{"compound": "ThTi2H6", "space_group": "R3", "method": "DFT (PBEsol)", "formation energy from the elements [eV/atom]": -0.57}
{"compound": "CaH2", "space_group": "P4/nmm", "method": "r2SCAN meta-GGA", "density [g/cm3]": 1.93, "cohesive energy [eV/atom]": 2.90, "experimental value": "CaH2 (Pnma): cohesive energy 2.75 eV per atom; CaH2 (distorted PbCl2 type, Pnma): density 1.9 g/cm³"}
{"compound": "KAgFeTe₂", "space_group": "I4̄m2, No. 119", "method": "r2SCAN+rVV10", "formation energy from the elements [eV/atom]": -0.42}
{"compound": "Sr₂TiPbO₆", "space_group": "Amm2, No. 38", "system": "at 3 GPa", "method": "DFT (PBE)", "conduction-band effective mass [m₀]": 0.63}
{"compound": "Na₂Cu₄S₃", "space_group": "C2/m, No. 12", "system": "-1.2% biaxial strain in the (010) plane", "method": "HSE06 hybrid DFT", "calculated smallest direct gap [eV]": 0.907}
{"compound": "Ca in GaN", "method": "VASP (PBE+U)", "defect level above the VBM [eV]": 0.6873, "hole capture barrier [eV]": 0.0365, "deep-level transient spectroscopy (DLTS) peak temperature [K]": 289, "radiative Cn [10⁻¹³ cm³/s]": 0.171}
{"compound": "Mn₂Ni₄ZnAl", "space_group": "P4/mmm, No. 123", "method": "r2SCAN meta-GGA", "formation energy from the elements [eV/atom]": -0.39}
{"compound": "YCo2B2N", "space_group": "I4/mmm", "method": "r2SCAN meta-GGA", "magnetic moment per atom [Bohr magnetons per atom]": 0.00}
{"compound": "cesium tetrabromopalladate(II)", "space_group": "Cmce, No. 64", "method": "HSE06 hybrid DFT", "calculated band gap Eg [eV]": 1.76}
{"compound": "BeZnSeTe", "space_group": "P3m1, No. 156", "method": "DFT-LDA", "V/N [Å^3/atom]": 21.4}
{"compound": "MgGeO₂", "space_group": "R3̄m, No. 166", "method": "DFT (PBEsol)", "frequency of the lowest Γ-point optical mode (negative values denote imaginary frequencies) [1/cm]": -100.5}
{"compound": "YbScIr₄", "space_group": "F4̄3m, No. 216", "method": "r2SCAN meta-GGA", "density [g/cm3]": 16.00, "cohesive energy [eV/atom]": 6.52, "electronic DOS g(EF) [per eV per atom]": 1.28}
{"compound": "NiFeOF₃", "space_group": "C2/m, No. 12", "method": "r2SCAN meta-GGA", "density [g/cm3]": 4.71, "energy above the lowest-energy combination of other phases [meV atom⁻¹]": 39, "cohesive energy [eV/atom]": 4.61}
{"compound": "Na₂PbI₄", "space_group": "C2/m, No. 12", "method": "r2SCAN+rVV10", "density [g/cm3]": 4.78, "energy above the lowest-energy combination of other phases [meV atom⁻¹]": 36, "cohesive energy [eV/atom]": 2.72}
{"compound": "TiW₃", "space_group": "P4/mmm, No. 123", "method": "PET-MAD-S 1.6 (machine-learned potential)", "formation energy from the elements [eV/atom]": -0.08}
{"compound": "TiPtZn₂", "space_group": "F4̄3m, No. 216", "method": "r2SCAN with the coupling to phonons", "linear specific heat coefficient at the r2SCAN level [mJ/(mol K²)]": 7.74}
{"compound": "KAgSe", "space_group": "P6₃/mmc, No. 194", "method": "r2SCAN+rVV10 with independent particles and HSE06's gap, where absorption reaches 1 per μm", "photon energy at α = 1 × 10⁴ cm⁻¹ [eV]": 1.14}
{"compound": "A15 Mo₃Al", "system": "on the lattice of Mo3Ga", "method": "DFT (PBE)", "calculated band gap Eg [eV]": 0.00, "experimental value": "unstrained Mo3Al (Pm-3n): band gap 0 eV (a metal, no gap)"}
{"compound": "GaP with 20% InP, doped with 10^17.7 cm⁻³ Be, grown at 850 °C with anion share 0.5 and 10^−1 bar of hydrogen, annealed at 550 °C", "method": "VASP (PBEsol with hybrid band edges)", "log10 of the p-type carrier density in 1/cm³": 17.64, "acceptor ionization energy [eV]": 0.0380, "log₁₀(compensating charge density/cm⁻³)": 14.63, "chemical-potential supersaturation [eV]": -0.539}
{"compound": "indium monoselenide", "space_group": "R3m, No. 160", "method": "HSE06 with spin-orbit coupling", "Rashba parameter at the valence band maximum (HSE06) [eV Å]": 0.09, "overall uniaxial spin fraction at the conduction band minimum in HSE06 [%]": 50, "difference between the minimum direct gap and the fundamental gap (HSE06+SOC) [eV]": 0.00, "overall single-axis fraction of the VBM spin texture (HSE06) [%]": 50, "HSE06 VBM valley splitting [meV]": 0.000}
{"compound": "Li₂CuAs", "space_group": "P6₃/mmc, No. 194", "method": "PET-OMAD-S (machine-learned potential)", "VRH shear modulus G [GPa]": 38.39, "polycrystalline Young's modulus (Hill) [GPa]": 93.03, "elastic tensor component C11 [GPa]": 154.1, "elastic tensor component C12 [GPa]": 46.75, "elastic tensor component C13 [GPa]": 9.17, "elastic tensor component C33 [GPa]": 82.08}
{"compound": "TaNb₂CN₂", "space_group": "P6̄m2, No. 187", "method": "PET-MAD-S 1.6 (machine-learned potential)", "formation energy from the elements [eV/atom]": -1.08}
{"compound": "scandium iodate", "space_group": "R3̄, No. 148", "method": "r2SCAN+rVV10", "V/N [Å^3/atom]": 14.6, "experimental value": "volume 14.67 Å³/atom (diffraction)"}
{"compound": "(SO₂)(SF₃)(SO₃F)", "space_group": "P1, No. 1", "method": "r2SCAN+D4", "V/N [Å^3/atom]": 15.0}
{"compound": "ScAlN₂", "space_group": "P3m1, No. 156", "method": "HSE06 hybrid DFT", "calculated band gap Eg [eV]": 4.58}
{"compound": "RbKTiSe₃", "space_group": "Cmcm, No. 63", "method": "r2SCAN+rVV10", "density [g/cm3]": 3.28, "energy above the lowest-energy combination of other phases [meV atom⁻¹]": 74, "cohesive energy [eV/atom]": 3.84}
{"compound": "BaCaMg₄Sb₄", "space_group": "P2/m, No. 10", "method": "PET-OMat-S (machine-learned potential)", "compression modulus [GPa]": 37}
{"compound": "(C₃N₃Cl₃)(Cl₂)₃", "space_group": "R3, No. 146", "method": "r2SCAN+D4", "formation energy from the elements [eV/atom]": -0.07}
{"compound": "Ba2TaO3N", "space_group": "Immm", "method": "HSE06 hybrid DFT", "calculated minimum direct energy gap [eV]": 1.87, "calculated electronic band gap Eg with SOC included [eV]": 1.85, "density [g/cm3]": 7.62, "energy above the lowest-energy combination of other phases [meV atom⁻¹]": 42}
{"compound": "potassium tetrabromoplatinate", "space_group": "P4/mmm, No. 123", "system": "+2% biaxial strain in the (001) plane", "method": "LAK", "total energy per atom referenced to zero strain [meV atom⁻¹]": 2.560, "mean biaxial stress (tension positive) [GPa]": 0.644}
{"compound": "Mg3PbO", "space_group": "Pm-3m", "method": "PBEsol with the coupling to phonons", "linear specific heat coefficient [mJ/(mol K²)]": 1.59}
{"compound": "EuH2S2", "space_group": "P21/m", "method": "r2SCAN+rVV10", "density [g/cm3]": 3.88, "energy above the lowest-energy combination of other phases [meV atom⁻¹]": 66, "cohesive energy [eV/atom]": 3.70}